Al$_{2}$VS$_{4}$ (C2/m)
functional: r2SCAN
stiffness coefficient c$_{44}$: 32.5 GPa
stiffness coefficient c$_{55}$: 46.9 GPa
stiffness coefficient c$_{66}$: 58.5 GPa
stiffness coefficient c$_{15}$: -5.3 GPa
stiffness coefficient c$_{25}$: -12.8 GPa
stiffness coefficient c$_{35}$: -10.7 GPa

Li(NH3)Cl (Cmc21)
functional: r²SCAN+rVV10
effective mass of holes in the c direction: 1.6 m_0
m*$_{h}$,b: 2.0 m_0
hole eff. mass (a direction): 5.7 m_0

α-PbO2-type tin dioxide (Pbcn), (023)-oriented surface, terminated by Sn$_{0.25}$O$_{0.5}$ (out of SnO$_{2}$) over Sn$_{0.75}$O$_{1.5}$ (out of SnO$_{2}$) and SnO$_{2}$
functional: r2SCAN
surface energy per unit area: 1.89 J m⁻²

Rh$_{2}$AlGa (R$\bar{3}$m), 2/2 superlattice
functional: PET-MAD-S 1.6 (machine-learned potential)
V/N: 13.3 Å³/atom

Sr$_{6}$CaHf(BO$_{3}$)$_{6}$ (R$\bar{3}$), valence-band holes
functional: HSE06 + SOC
remark: The holes are so heavy that they may hop rather than move in bands, which the calculation assumes
peak thermoelectric power factor per relaxation time at room temperature: 7.9 ×10¹⁰ W/(m K² s)
peak thermoelectric power factor per relaxation time at 600 K: 8.1 ×10¹⁰ W/(m K² s)
peak thermoelectric power factor per relaxation time at 900 K: 8.0 ×10¹⁰ W/(m K² s)

Ge$_{3}$TeSe$_{2}$ (P3m1)
functional: HSE06 + SOC
intrinsic Seebeck coefficient along the a axis at room temperature: 228 μV K⁻¹
intrinsic Seebeck coefficient along the a axis at 600 K: 67 μV K⁻¹
S$_{c}$ (undoped, 300 K): -884 μV K⁻¹
S$_{c}$ (undoped, 600 K): -480 μV K⁻¹
S$_{c}$ (undoped, 900 K): -308 μV K⁻¹

CaAu$_{2}$O$_{4}$ (I4$_{1}$/a), carbon substitutional on oxygen (C$_\text{O}$)
functional: r²SCAN with HSE06 band edges
zero-phonon line for hole capture in charge state -1: 2.62 eV
E$_{rel}$ (h⁺ capture at q = -1): 0.38 eV
⟨ħω⟩ (h⁺ capture, initial q = -1): 43 meV
lower-bound estimate of the Huang–Rhys parameter S for hole trapping in charge state -1: 9.0
emission peak energy for radiative hole capture in charge state -1: 2.23 eV

Ca$_{3}$IrO$_{6}$ (R$\bar{3}$), temp. 600 K
functional: r2SCAN
cubic force at classical thermal amplitudes (% of harmonic): 23
percent of heat-carrying phonon scattering due to four-phonon processes: 6
coherence contribution to lattice thermal conductivity in percent: 14

ZrTi$_{2}$N$_{4}$ (Cmcm), conduction-band electrons
functional: HSE06 + SOC
peak thermoelectric power factor per relaxation time at room temperature: 1.9 ×10¹⁰ W/(m K² s)
peak thermoelectric power factor per relaxation time at 600 K: 6.2 ×10¹⁰ W/(m K² s)
peak thermoelectric power factor per relaxation time at 900 K: 12 ×10¹⁰ W/(m K² s)

MgTiB4 (P6/mmm)
functional: r2SCAN
remark: metallic, and in good metals electrons carry most of the heat
ratio of bulk modulus to shear modulus: 1.17
longitudinal sound velocity v$_{L}$: 10.8 km s⁻¹
transverse sound velocity: 6.83 km s⁻¹
mean acoustic wave velocity: 7.52 km s⁻¹
Θ$_{D}$: 1074 K
κ$_{min}$: 3.1 W/(m·K)

TaIrGe (F-43m)
functional: r2SCAN
m$_{e}$* (DOS): 0.65 m_0
conduction-band effective DOS at room temperature: 1.3e+19 cm^-3
gap to the next-higher conduction band: 0.99 eV
effective mass of holes: 0.72 m_0
m$_{dh}$*: 3.0 m_0
effective density of states for holes at room temperature: 1.3e+20 cm^-3

C, Sb migration by the interstitial mechanism, diamond-cubic, charge +1, unpaired electrons: 2
functional: r2SCAN
remark: The final single points moved r2SCAN's barrier by +0.16 eV, so it depends on the k-points, or on which electronic state a run finds; If the spin changes on the way, to 0 unpaired electrons, the barrier in r2SCAN could be as low as 5.20 eV; If the spin changes on the way, to 0 unpaired electrons, the barrier in HSE06 could be as low as 5.27 eV
migration energy for three-dimensional diffusion: 6.29 eV

Ca3Ta4O12F2 (R-3m)
functional: r2SCAN
energy above hull (E$_{hull}$): 21 meV per atom
energy of cohesion: 6.93 eV atom⁻¹
ρ: 6.30 g/cc
formation enthalpy with spin-orbit coupling: -3.404 eV atom⁻¹

MgZn$_{7}$S$_{8}$ (P3m1)
functional: mTASK
effective mass of electrons: 0.26 m_0

Ta$_{2}$NiRh (Pmm2), 1/1 superlattice
functional: LDA
density of states within about 0.4 eV of the Fermi energy: 0.954 states/eV per atom

Ba$_{2}$CuOsO$_{6}$ (I4/mmm)
functional: r2SCAN
root mean square atomic displacement (Ba, ∥ c, 298 K): 0.093 Å
√⟨u_⊥c²⟩ of Ba at 298 K: 0.085 Å
root mean square atomic displacement (Cu, ∥ c, 298 K): 0.109 Å
√⟨u_⊥c²⟩ of Cu at 298 K: 0.072 Å
root mean square atomic displacement (Os, ∥ c, 298 K): 0.068 Å
√⟨u_⊥c²⟩ of Os at 298 K: 0.066 Å

TaPt$_{2}$ (Immm), at 12 gigapascals
functional: HSEsol
V/N: 14.8 Å³/atom
experimental value: TaPt2 (Cmcm) at ambient pressure: volume 15.90 Å³/atom (diffraction)

Li3LaBi2 (P-3m1)
functional: r2SCAN
average on-site force constant of Li: 33 N/m
average on-site force constant of La: 79 N/m
average on-site force constant of Bi: 76 N/m

La3AlS6 (Cmc21), holes
functional: r²SCAN + SOC
Seebeck coefficient S at T = 900 K and doping concentration 1e+18 cm⁻³: 704 μV K⁻¹
Seebeck coefficient S at T = 900 K and doping concentration 1e+19 cm⁻³: 505 μV K⁻¹
Seebeck coefficient S at T = 900 K and doping concentration 1e+20 cm⁻³: 308 μV K⁻¹
Seebeck coefficient S at T = 900 K and doping concentration 1e+21 cm⁻³: 124 μV K⁻¹

A15 iron (Pm$\bar{3}$n)
functional: LDA
total magnetic moment per atom: 2.11 μB/atom
experimental value: Fe (bcc, Im-3m): saturation moment per atom 2.2 μB (0 K)

GaSeS (P1)
functional: r²SCAN+rVV10
effective hole mass along a direction 2° from the a axis: 0.73 m_0
hole eff. mass (6° from ab-plane normal): 2.7 m_0
effective mass of holes at 10° to the b-axis: 15 m_0

Y$_{5}$Ge$_{2}$B$_{8}$ (P4/mbm)
functional: r2SCAN
abs. cross section per particle volume (small sphere in water, 400–700 nm): 16 μm²/μm³
abs. cross section per particle volume (small sphere in water, 700–1350 nm): 6.8 μm²/μm³

Cs$_{3}$U$_{2}$O$_{6}$(PO$_{4}$) (C2/c), (100)-oriented surface, terminated by O over Cs, from the bulk band edges
functional: HSE06
surface ionization energy: 6.22 eV

MnCo$_{5}$Ga$_{2}$ (I4/mmm)
functional: r²SCAN, from the optical spectrum
conduction-electron plasma energy: 5.13 eV

B2 YRh (Pm$\bar{3}$m)
functional: PET-OMat (a learned potential that was trained on PBE), at its own relaxed structure and not DFT's
V/N: 20.2 Å³/atom
experimental value: volume 19.77 Å³/atom (diffraction)

KGdTe$_{2}$ (R$\bar{3}$m)
functional: r²SCAN+rVV10
Gd NQCC (absolute value): 16.4 MHz
highest Gd NQR frequency: 8.24 MHz
V$_{zz}$ at the Te nucleus: -0.24 ×10²¹ V/m²
(V$_{xx}$ − V$_{yy}$)/V$_{zz}$ at the Te site: 0.12

AlRhPdZn (F$\bar{4}$3m)
functional: r2SCAN
lowest zone-center optical phonon frequency (negative if imaginary): 167.5 cm⁻¹

Hf$_{2}$TcIn (P4/mmm)
functional: r2SCAN
G: 73 GPa
elastic modulus (E): 187 GPa

Sr$_{2}$Rh$_{2}$Co (Immm)
functional: PET-OMat-S (machine-learned potential)
lowest zone-center optical phonon frequency (negative if imaginary): 81.53 cm⁻¹

Y3IrPdAl2Sn2 (Amm2)
functional: r2SCAN
plasma energy: 3.03 eV
RMS Fermi velocity: 4.29 ×10⁵ m/s
ρ$_{0λ}$ product: 24.6 ×10⁻¹⁶ Ω m²
smallest principal plasma frequency: 2.74 eV
maximum plasma frequency: 3.50 eV
resistivity × MFP along the best axis: 17.9 ×10⁻¹⁶ Ω m²

Sr$_{2}$InIrO$_{6}$ (Fm$\bar{3}$m)
functional: HSE06
largest magnitude of the magnetisation integrated over one Ir-centred atomic sphere: 0.92 μB
largest magnitude of the magnetisation integrated over one O-centred atomic sphere: 0.10 μB

NaCl-type praseodymium nitride
functional: Meep, on r²SCAN+rVV10 with the gap of HSE06
ER of the wire-grid polarizer (WGP) at 365 nm: 12.2 dB
365 nm transmittance as a wire-grid polarizer: 72 %